First-principles data

Crystal  Space group  Theory  Volume [Å³/atom]  lab value
La$_2$PtPb$_3$  Imm2, orthorhombic  r2SCAN meta-GGA  30.3  -
C$_3$H$_{10}$Cd$_2$N$_2$Se$_2$  Cmc2$_1$, orthorhombic  r²SCAN+rVV10  12.5  volume = 12.65 Å³/atom (diffraction)